## tetragonal GdVO₄ (gadolinium vanadate) (space group P4/nbm, #125)
r2SCAN results
volume: 12.1 Å³/atom
measured: GdVO4 (I41/amd): volume = 13.86 Å³/atom (293 K, diffraction)

## monoclinic Ga₂O₃(100)/orthorhombic Zn₂SnO₄(001) [spinel (100)]
r²SCAN+rVV10 with HSE06 band edges results
valence offset (film less substrate): -1.05 eV
conduction offset (film less substrate): 0.30 eV